CsSrBi (P4/nmm) / PBEsol+D3(BJ) / ΔHf -0.85 eV/atom
high-temperature BaGeO3, p-type transport / r2SCAN + SOC (remark: The holes are so heavy that they may hop rather than move in bands, which the calculation assumes) / maximum power factor per unit relaxation time (PF/τ) at 300 K 15 ×10¹⁰ W/(m K² s) / maximum power factor per unit relaxation time (PF/τ) at 600 K 16 ×10¹⁰ W/(m K² s) / maximum power factor per unit relaxation time (PF/τ) at 900 K 15 ×10¹⁰ W/(m K² s)
YTe2Se homobilayer / r2SCAN+rVV10 / normal stiffness 58.8 GPa/nm / tangential interface stiffness (Kt) 15.4 GPa/nm / van der Waals gap (nucleus to nucleus) 3.727 Å
KYbMo2O8 (Pbcn) / r2SCAN meta-GGA / avg. Bader charge (K) 0.90 e / avg. Bader charge (Yb) 2.26 e / avg. Bader charge (Mo) 2.75 e / avg. Bader charge (O) -1.08 e
CaRh2 (Fd-3m) / r2SCAN meta-GGA / theoretical electronic band gap 0.00 eV [observed: band gap 0 eV (a metal, no gap)]
La2BiTe (R-3m) / r2SCAN+rVV10 / (ρλ)_max (worst transport axis) 25.1 ×10⁻¹⁶ Ω m²
NbP(001) (I4_1md) grown on CuTe(001) (Pmmn) / r2SCAN+rVV10 / shortest interatomic distance across the interface 2.79 Å
NbSe2H (R3m) / r2SCAN+D3(BJ) / volume per atom 16.8 Å³/atom
Cu4Au (C2/m) / r2SCAN meta-GGA / imaginary part of the interband dielectric function at 0.5 eV 100 / imaginary part of the interband dielectric function at 0.75 eV 26 / imaginary part of the interband dielectric function at 1 eV 9.0 / imaginary part of the interband dielectric function at 1.25 eV 4.2 / imaginary part of the interband dielectric function at 1.5 eV 2.4 / imaginary part of the interband dielectric function at 2 eV 8.3
YAu8Al2 (C2/m) / r2SCAN meta-GGA / real permittivity ε′ at 633 nm -11 / imaginary part of the dielectric constant at a wavelength of 633 nm 21
BiHfTaO6 (P-31c) / HSE06 hybrid DFT / theoretical minimum direct band gap 4.13 eV / theoretical SOC-corrected band gap 2.92 eV / theoretical smallest same-k valence-to-conduction gap with SOC 3.19 eV
LaYO3 (Ibca), (011)-oriented surface, LaO termination above O and, on the other side, O termination above Y / r2SCAN meta-GGA / γ_avg 1.06 J m⁻² / filled surface-state level above Ev 0.19 eV / empty surface state depth below EC 0.61 eV / average isotropic surface stress (positive = tensile) 0.3 N/m
Ba2Sb2As (Immm) / r2SCAN+rVV10 / Ba 5d contribution to N(EF) in states per eV per Ba atom 0.21 / Sb 5s contribution to N(EF) in states per eV per Sb atom 0.038 / Sb 5p contribution to N(EF) in states per eV per Sb atom 0.52 / As 4s contribution to N(EF) in states per eV per As atom 0.037 / As 4p contribution to N(EF) in states per eV per As atom 0.37
Li2O2 (P-6m2) / r2SCAN shifted to the HSE06 gap / ordinary refractive index at 589 nm 1.52 / refractive index along the c axis at 589 nm 1.90
Ti3Co20B6 (Fm-3m) / r2SCAN meta-GGA / vibrational free energy at 50 K 53 meV per atom / vibrational free energy at 100 K 52 meV per atom / vibrational free energy at 200 K 43 meV per atom / vibrational free energy at 298 K 24 meV per atom / vibrational free energy at 600 K -70 meV per atom / vibrational free energy at 1000 K -253 meV per atom
HfAlOx glass (Hf:Al = 95:5) / r2SCAN+rVV10 (remark: a learned potential made the glass; this method failed its lab check; its conductivities tend to be low) / kAF (T = 100 K) 0.406 W/m·K / kAF (T = 150 K) 0.562 W/m·K / kAF (T = 200 K) 0.683 W/m·K / kAF (T = 250 K) 0.773 W/m·K / kAF (T = 400 K) 0.920 W/m·K / kAF (T = 500 K) 0.966 W/m·K
Sn3Se4 (R-3m), 2D sheet, 2-layer / r2SCAN+rVV10 / cleavage energy Ecl 0.35 J m⁻²
BaNiBi2 (Cmcm) / r2SCAN+rVV10 (remark: metallic, and in good metals electrons carry most of the heat) / Pugh's ductility index (B/G) 2.27 / longitudinal wave speed cL 3.12 km s⁻¹ / transverse sound velocity 1.64 km s⁻¹ / average acoustic velocity 1.84 km s⁻¹ / T_Debye 180 K / minimum phonon thermal conductivity 0.38 W/m·K
Rb5Zr4F21 (P2_1) / r2SCAN meta-GGA / theoretical minimum direct band gap 6.68 eV
hafnium aluminum oxynitride glass (Hf0.8Al0.2O0.797N0.735) / r2SCAN+rVV10 (remark: a learned potential made the glass) / harmonic specific heat at 500 K 0.325 J/(g K) / harmonic specific heat at 600 K 0.337 J/(g K)
MoF5 (C2/c) / r2SCAN+U+rVV10 / number of 4d electrons per molybdenum atom in filled states 3.1 / centre of gravity of the occupied Mo 4d states with respect to the top of the valence band -5.18 eV / number of 2p electrons per fluorine atom in filled states 5.4 / centre of gravity of the occupied F 2p states with respect to the top of the valence band -4.21 eV
Ca3WO6 (R-3), Ni-for-W substitution, position 3a, x/a = 0, y/b = 0, z/c = 0 / r2SCAN with HSE06 band edges / ZPL energy for electron capture by the -1 charge state 2.69 eV / lattice relaxation energy for electron capture by the -1 charge state 0.83 eV / ⟨ħω⟩ (e⁻ capture, initial q = -1) 65 meV / S (Huang–Rhys, lower bound) for e⁻ capture at q = -1 12.6 / classical ΔEb for nonradiative electron capture at charge -1 1.05 eV / free-to-bound emission peak (radiative electron capture, initial q = -1) 1.87 eV
La2Pd2Si3 (Cmcm) / r2SCAN meta-GGA / volume per atom 20.2 Å³/atom
Rb3TeF8 (I-42m) / r2SCAN meta-GGA / in-plane (ab) hole effective mass 10 m₀ / hole effective mass along c 11 m₀
Co2Si(001) (Pnma) grown on GaS(0001) (P6_3/mmc) / r2SCAN+rVV10 (remark: this method failed a lab check: work of separation) / work of separation W_sep 0.62 J m⁻²
C20H16Br4FeS8Se8 (P-1), under uniaxial strain of +1% in the [010] direction, other dimensions fixed / SOGGA / density of states within about 0.4 eV of the Fermi energy 0.128 states/eV per atom / spin polarisation near the Fermi level -43.53 % / largest on-site spin moment 3.614 Bohr magnetons
Mn3Ir5 (Cmmm) / r2SCAN+DMFT at 600 K with a fixed double counting / relative DMFT spectral weight of the magnetic ions at the poorer gap edge (taken as 0 for no gap or a gap set by a wide band) 0.00 % / DMFT lasting moment m averaged over the Mn sites 2.25 Bohr magnetons
Rb2CeAcSe4 (P2/m) / r2SCAN+rVV10 / number of 4p electrons per rubidium atom in filled states 6.0 / centre of gravity of the occupied Rb 4p states with respect to the top of the valence band -11.48 eV / number of 5d electrons per cerium atom in filled states 1.7 / number of 4f electrons per cerium atom in filled states 1.2 / centre of gravity of the occupied Ce 4f states with respect to the top of the valence band -0.20 eV / number of 6d electrons per actinium atom in filled states 1.8
CaSc4Pd5 (P4/mmm) / r2SCAN meta-GGA / number of 3d electrons per scandium atom in filled states 1.7 / occupied Sc 3d band centre relative to EF -2.47 eV / number of 4d electrons per palladium atom in filled states 9.3 / occupied Pd 4d band centre relative to EF -3.57 eV
Ir3Sn7 (Im-3m), element: Sn / r2SCAN meta-GGA / range of ¹¹⁹Sn Mössbauer isomer shifts across sites 0.10 mm/s / ΔEQ(¹¹⁹Sn) 0.83 mm/s
Hf3TaC4 (Cmmm) / r2SCAN meta-GGA / volume per atom 12.1 Å³/atom
ordered Zr2.5Ti0.5In2 (P4/mmm) / r2SCAN meta-GGA / bare Drude plasma energy 3.97 eV / minimum Drude plasma frequency over polarization directions 2.28 eV / first (lowest) plasmon energy 14.56 eV / percentage of solar radiation absorbed by an opaque slab 45 % / T_lum (film thickness 10 nm) 24 % / bandwidth of hyperbolic dispersion 0.00 eV